BLYP gives oldhamite (CaS) (remark: without LO-TO splitting) a highest zone-center phonon frequency of 199 cm-1. In the lab, it shows a highest zone-centre phonon of 229 cm⁻¹ (single crystal, infrared reflection).

PET-OMat-S (machine-learned potential) gives FePt (P4/nmm) (remark: without LO-TO splitting) a highest zone-center phonon frequency of 252 cm-1.

MACE-MPA-0 (machine-learned potential) gives Ti₆Ga₂O (Fm3̄m) (remark: without LO-TO splitting) a highest zone-center phonon frequency of 439 cm-1.

r²SCAN predicts that Ca₄Zn₃F₁₄ (P6̄2m) (remark: has imaginary modes; without LO-TO splitting) has a highest zone-center phonon frequency of 524 cm-1.